According to r2SCAN+rVV10, CdSe [P63/m] has a rms displacement along one axis at 298 K (Cd) of 0.199 Å and a rms displacement along one axis at 298 K (Se) of 0.184 Å.
According to DFT-r2SCAN, BaCoOS [Cmcm] (at 600 K) has a lattice thermal conductivity within one 100 nm grain (a) of 1.4 W/(m K), a lattice thermal conductivity within one 100 nm grain (b) of 1.1 W/(m K) and a lattice thermal conductivity within one 100 nm grain (c) of 1.8 W/(m K).
According to r2SCAN+D3(BJ), GeS2 [P4_2/nmc] (P = 3 GPa) has a volume of 20.4 Å³ per atom. Experiment gives GeS2 (I-42d) at ambient pressure a volume of 22.88 Å³/atom (diffraction).
At the SevenNet-l3i5 (machine-learned potential) level, Hf5MoNi4 intermetallic [P4/mmm] shows an elastic constant C44 of 31.40 GPa, a Poisson's ratio (Hill average) of 0.393, a longitudinal speed of sound in a polycrystal of 4.075 km/s, a transverse speed of sound in a polycrystal of 1.709 km/s and an elastic Debye temperature of 225.6 K.
According to SevenNet-0 (machine-learned potential), BeCaSbH [P3m1] (remark: without LO-TO splitting) has a top optical phonon of 1281 cm⁻¹.
According to r2SCAN with HSE06 band edges, C_O in Cd3As2O8 [P2_1/c] (4e (0.12, 0.56, 0.11)) (remark: further charges may be stable) has a transition level above valence band (+4/+2) of 1.86 eV, a transition level below conduction band (+4/+2) of 1.64 eV, a transition level above valence band (+2/+1) of 2.58 eV, a transition level below conduction band (+2/+1) of 0.93 eV, a transition level above valence band (+1/0) of 2.98 eV and a transition level below conduction band (+1/0) of 0.53 eV.
According to DFT-r2SCAN, calcium rhodium gallium silicide (Ca2Rh5Ga2Si) [P4/mbm] has a resistivity times mean free path along worst axis of 35.0 ×10⁻¹⁶ Ω m².
According to r2SCAN+D3(BJ)-ATM, ZnNaSO4F [C2/c] has a volume of 11.4 Å³ per atom.
According to r2SCAN+rVV10 with HSE06 band edges, Se_i in Cd4Se3S [Pmn2_1] has an emission width at 300 K (electron capture at charge +1) of 0.33 eV.
At the DFT-r2SCAN level, Be4KSbO7 [P6_3mc] shows an electrons per atom (filled shells, O 2p) of 5.1 and a band centre from the valence band top (filled shells, O 2p) of -2.54 eV.
At the r2SCAN and r2SCAN+rVV10 level, silver mercury iodide (Ag2HgI4) [I-4] shows a highest polar longitudinal frequency of 134 cm-1.
According to DFT-r2SCAN, Y6Mg23Co intermetallic [Fm-3m] has a magnetisation of 0.022 T and a spin polarisation at Fermi level of -10 %.
At the DFT-r2SCAN level, PdY4Se2S [P2/m] shows a states at the Fermi level per eV per atom of its element (Y 4d) of 0.75, a states at the Fermi level per eV per atom of its element (Pd 4d) of 0.089, a states at the Fermi level per eV per atom of its element (Se 4p) of 0.085 and a states at the Fermi level per eV per atom of its element (S 3p) of 0.051.
According to DFT-r2SCAN, holmium tungsten carbide (HoWC2) [Pnma] has a field gradient Vzz (W) of 19.9 ×10²¹ V/m² and a field gradient's asymmetry (W) of 0.47.
At the DFT-r2SCAN level, Ca3LaAg2 intermetallic [Pmc2_1] shows a mean Bader basin volume (Ca) of 17.9 Å³, a mean Bader basin volume (La) of 31.9 Å³ and a mean Bader basin volume (Ag) of 49.3 Å³.
According to DFT-r2SCAN, Al3InPAs3 [P3m1] has a volume of 23.5 Å³ per atom.
At the r2SCAN+rVV10 level, nickel cobalt telluride (NiCoTe4) [P2/m] shows an interband ε2 (0.5 eV) of 38, an interband ε2 (0.75 eV) of 33, an interband ε2 (1 eV) of 30, an interband ε2 (1.25 eV) of 30, an interband ε2 (1.5 eV) of 26 and an interband ε2 (2 eV) of 23.
According to DFT-HSE06, pyrochlore Mn2Lu2O7 has an electronic permittivity of 6.15, a refractive index of 2.48, a birefringence of 0.000, a reflectance below the gap of 0.181 and an electronic polarisability of 17.8 Å³ per formula unit.
At the r2SCAN+rVV10 level, CaMg2Cl6·12H2O [R-3] shows a bulk over shear modulus of 4.50, a longitudinal sound speed of 3.46 km/s, a transverse sound speed of 1.43 km/s, a mean sound speed of 1.62 km/s, a Debye temperature of 217 K and a minimum lattice thermal conductivity of 0.71 W/(m K).
At the r2SCAN shifted to the HSE06 gap level, barium silver chromium oxide (BaAgCr2O8) [P-1] shows a refractive index at 589 nm (at 31° from c) of 1.51, a refractive index at 589 nm (at 51° from b) of 2.22 and a refractive index at 589 nm (at 45° from b) of 2.48.
According to DFT-HSE06, F_Se in silver magnesium gallium selenide (AgMgGaSe3) [Cm] (Wyckoff position 2a (0.5, 0, 0.72)) has a transition level above valence band (+1/-1) of 1.17 eV and a transition level below conduction band (+1/-1) of 0.13 eV.
According to PBEsol+D3(BJ), In4TeS3 [C2/m] (Cm order with 50% unlike pairs) (remark: doubtful: it includes the strain energy of another functional's geometry) has an energy of formation of -0.45 eV per atom.
According to GFN1-xTB (tight binding), SiC [Cmmm] ((001) biaxial strain, ε = -0.8%) has a calculated band gap of 0.00 eV. Experimentally, unstrained SiC (α, P63mc) has a band gap of 2.9 eV (indirect, approximate).
At the r2SCAN+rVV10 level, C12H15NO5 [P2_1] shows an electrons per atom (filled shells, C 2p) of 2.6, a band centre from the valence band top (filled shells, C 2p) of -5.47 eV, an electrons per atom (filled shells, H 1s) of 0.7, a band centre from the valence band top (filled shells, H 1s) of -5.86 eV, an electrons per atom (filled shells, O 2p) of 4.6 and a band centre from the valence band top (filled shells, O 2p) of -3.96 eV.
According to r2SCAN+rVV10, Fm-3m PbSe(110) on R3m GeTe(11-20), fit 2 has a work of separation of 0.416 J/m², a shortest distance across of 2.56 Å and an interface dipole of -0.327 eV.
According to r2SCAN+rVV10, amorphous Hf0.44Si0.35Al0.21O1.895 (remark: a learned potential made the glass) has a harmonic heat capacity (500 K) of 0.490 J/(g K) and a harmonic heat capacity (600 K) of 0.514 J/(g K).
At the DFT-r2SCAN level, Y2Pd5Ga4 intermetallic [Fmmm] shows an electrons per atom (filled shells, Y 4d) of 1.8, a band centre from the Fermi level (filled shells, Y 4d) of -2.65 eV, an electrons per atom (filled shells, Pd 4d) of 9.2, a band centre from the Fermi level (filled shells, Pd 4d) of -3.69 eV, an electrons per atom (filled shells, Ga 4s) of 1.2 and a band centre from the Fermi level (filled shells, Ga 4s) of -7.03 eV.
According to r2SCAN+rVV10, MgIBr [C2/m] has a calculated least direct gap with spin-orbit coupling of 4.15 eV.
At the DFT-r2SCAN level, the (100) face of yttrium aluminum telluride (Y5AlTe4) [I4/m] shows a surface energy of 0.68 J/m².
At the optB88-vdW level, La3Au2Sn4 intermetallic [C2/m] shows a volume of 28.5 Å³ per atom.
According to DFT-r2SCAN, NaTlS2O8 [C2/m] has an energy of formation of -1.47 eV per atom.
According to DFT-r2SCAN, zinc-blende BN has a density of 3.50 g/cm³, an energy above competing phases of 59 meV/atom and a cohesive energy of 6.81 eV/atom. Experiment gives BN (F-43m) a density of 3480 kg/m³, or 3.48 g/cm³ (cubic (β)) and a cohesive energy of 6.76 eV per atom (with the zero-point energy taken out).